formula; symmetry; system; experiment; functional; result
LiYPd2Bi2; P63/mmc; -; -; r2SCAN; E_form -0.64 eV atom⁻¹
Na6HgC48; No. 164; -; -; r2SCAN; E_form 0.01 eV atom⁻¹
Na2ZrCl6; No. 14; -; -; HSE06; computed direct band gap 4.95 eV
Mn2CoGe; No. 44; -; Mn2CoGe (F-43m): saturation moment per atom = 0.7475 μB (polycrystal, 5 K, SQUID); r2SCAN; net magnetization 0.00 μ_B/atom
Ni2In-type MnPtGa; -; double counting: fixed, kelvin: 600; -; PBEsol+DMFT at 600 K with a fixed double counting; DMFT magnetic-ion character of the band-edge states (lesser of the two edge values, 0 if there is no gap or a broad band defines it) 0.0 %
Ga2AlN3; No. 164; -; Ga2AlN3 (alloy, P63mc): band gap = 4.09 eV (film, photoluminescence peak); PBE+rVV10L; computed minimum direct band gap 2.442 eV
alpha-V2O5; Pmmn; sheet, 2 layers; -; r²SCAN+rVV10; cleavage energy 0.51 J/m2
KSbBr4; No. 13; -; -; HSE06; computed direct band gap 3.72 eV
Li4VCl6F; No. 216; -; -; r²SCAN+U; "crystallographic density Dx 2.00 g/cm³; energy above the lowest-energy combination of other phases 47 meV per atom"
B2O3; No. 5; -; "B2O3 (amorphous): density = 1.84 g/cm³ (293 K); B2O3 (phase not stated): cohesive energy = 3145.7 kJ/mol (298 K, standard enthalpy of atomisation)"; r²SCAN+rVV10; "crystallographic density Dx 2.14 g/cm³; energy above the lowest-energy combination of other phases 32 meV per atom; crystal binding energy relative to isolated atoms 6.78 eV atom⁻¹"
Ge2As2Te; No. 36; -; -; r²SCAN+rVV10; "crystallographic density Dx 5.39 g/cm³; energy above the lowest-energy combination of other phases 70 meV per atom; crystal binding energy relative to isolated atoms 3.34 eV atom⁻¹"
GaTeCl; No. 198; -; GaTeCl (phase not stated): density = 4.17 g/cm³; r²SCAN+rVV10; "crystallographic density Dx 4.55 g/cm³; crystal binding energy relative to isolated atoms 3.07 eV atom⁻¹"